Measured properties

In the laboratory, Co3B7IO13 (F-43c, 192 atoms per cell, diffraction) shows a cell volume V of 1776 Å³.
In the laboratory, RbZn4As3 (P4/mmm, 8 atoms per cell, 200 K, diffraction) shows a cell volume V of 180.2 Å³.
In the laboratory, Nd (double hcp, P63/mmc, 4 atoms per cell, 293 K, X-ray diffraction) shows a cell volume V of 137 Å³.
In the laboratory, La (β, fcc, Fm-3m, 4 atoms per cell, above 310 C) shows a cell volume V of 149.1 Å³.